First-principles data

* Ca2Pm3Tl4 (space group P-3m1), Tl 4f core level, reference: thallium, in space group 194: r²SCAN BE relative to EF 117.55 eV, binding energy shift ΔEB -0.25 eV, core-level shift excluding final-state screening -0.02 eV, relaxation contribution to the binding energy shift -0.23 eV
* Ti2MoCo (space group P4/mmm): r²SCAN density of states at the Fermi level 0.68 per eV per atom
* MgTa2Pt9 (space group P4/mmm): r²SCAN shear modulus μ 114 GPa, elastic modulus (E) 296 GPa, Poisson coefficient 0.30, crystal density 19.1 g/cm^3, bulk modulus B 247 GPa, universal anisotropy index A^U 0.18
* Fm-3m ThP(100) on Pnnm OsAs2(010): r²SCAN+rVV10 (remark: this method failed a lab check: work of separation) work of interfacial separation 1.34 J/m2
* Sr3Fe2O7 (space group Cmcm): r²SCAN V/N 12.3 Å^3/atom; vs lab value: Sr3Fe2O7 (P4/mmm): volume 12.60 Å³/atom (diffraction)
* CeSi3N5 (space group P212121): r²SCAN number of electrons in occupied 2p states per N atom 4.5, VBM-referenced center of mass of the occupied N 2p partial DOS -4.85 eV
* Y4Co2In5 (space group P2/m): r²SCAN μ0M 0.056 T, spin polarization at the Fermi level -9 %
* Co5Rh4 (space group I4/mmm): r²SCAN crystal density 10.42 g/cm^3, decomposition energy (negative if stable) 47 meV atom⁻¹, cohesive energy of the solid 5.02 eV/atom, D(EF) 0.89 per eV per atom